First-principles data

When Ba2As2O5 [P21/c] (at 300 K) is calculated with r²SCAN, the phonon frequency below which 50% of the heat is carried for a grain size of 100 nm is 47 1/cm and the phonon frequency below which 90% of the heat is carried for a grain size of 100 nm is 194 1/cm. We ran r2SCAN+U on SnSc<sub>2</sub>FeO<sub>6</sub> [#1] (300 K) and found that its median heat-carrier MFP is 53 nm, its median speed of heat-carrying phonons is 3.5 km/s and its median heat-carrier lifetime is 12 ps. When InCa<sub>2</sub>LiGe<sub>2</sub> [#62] is calculated with r²SCAN, the 5s orbital population per In atom (occupied states) is 1.1, the centroid of the occupied In 5s PDOS (E<sub>VBM</sub> = 0) is -6.61 eV, the 5p orbital population per In atom (occupied states) is 2.3, the centroid of the occupied In 5p PDOS (E<sub>VBM</sub> = 0) is -3.87 eV, the 4s orbital population per Ge atom (occupied states) is 1.5 and the centroid of the occupied Ge 4s PDOS (E<sub>VBM</sub> = 0) is -8.47 eV. We ran r²SCAN on Ir<sub>5</sub>CoV<sub>4</sub> [#123] and found that its unscreened Drude plasma energy is 6.08 eV, its lowest principal unscreened plasma frequency is 4.43 eV, its total solar absorptance of an opaque surface is 34 %, its daylight transmittance of a 10 nm film is 12 %, its width of the hyperbolic frequency range is 0.00 eV and its average interband dielectric loss factor ε″ over the 800–2500 nm band is 40. When Cu<sub>2</sub>BaSe<sub>2</sub> [#141] is calculated with HSE06, the V/N is 28.4 A^3/atom. In the lab, Cu2BaSe2 (Pnma) shows a volume of 21.75 Å³/atom (diffraction). We ran r2SCAN+rVV10 on CsScIn2Br6 [P21/c] and found that its avg. Bader charge (Cs) is 0.86 e, its avg. Bader charge (Sc) is 1.92 e, its avg. Bader charge (In) is 0.72 e and its avg. Bader charge (Br) is -0.70 e. We ran PBEsol on Sc<sub>2</sub>ZnS<sub>4</sub> thiospinel and found that its E<sub>form</sub> is -1.63 eV/atom. We ran non-SCC DFTB (tight binding) on c-BN (+3.6% uniaxial deformation along [001], cell otherwise fixed) and found that its lowest zone-centre optic mode frequency (negative when imaginary) is 768.6 1/cm. We ran r2SCAN with HSE06 band edges on S substituting for F (SF) in ZrSrF<sub>6</sub> [#67] (8m site at (0, 0.08, 0.15)) (remark: further charges may be stable) and found that its E(3+/1+) - E<sub>VBM</sub> is 3.37 eV, its E<sub>CBM</sub> - E(3+/1+) is 5.35 eV, its E(1+/0) - E<sub>VBM</sub> is 4.09 eV, its E<sub>CBM</sub> - E(1+/0) is 4.63 eV, its E(0/1-) - E<sub>VBM</sub> is 4.29 eV and its E<sub>CBM</sub> - E(0/1-) is 4.43 eV. When Co2P3O10 [P-1] is calculated with r2SCAN+U, the stiffness matrix element C<sub>24</sub> is -12.2 GPa, the stiffness matrix element C<sub>25</sub> is -1.4 GPa, the stiffness matrix element C<sub>26</sub> is 5.1 GPa, the stiffness matrix element C<sub>34</sub> is -8.9 GPa, the stiffness matrix element C<sub>35</sub> is 11.8 GPa and the stiffness matrix element C<sub>36</sub> is -5.5 GPa. We ran r2SCAN+rVV10 with HSE06 band edges on Co substituting for Mo (CoMo) in 2H-MoTe<sub>2</sub> [#194] and found that its E(1+/0) - E<sub>VBM</sub> is 0.35 eV, its E<sub>CBM</sub> - E(1+/0) is 0.83 eV, its E(0/1-) - E<sub>VBM</sub> is 0.76 eV, its E<sub>CBM</sub> - E(0/1-) is 0.42 eV, its E(1-/2-) - E<sub>VBM</sub> is 1.14 eV and its E<sub>CBM</sub> - E(1-/2-) is 0.04 eV. We ran r²SCAN on Cu(AsF6)F [Imma] and found that its calculated smallest direct band-gap energy E<sub>g</sub>,dir is 1.59 eV.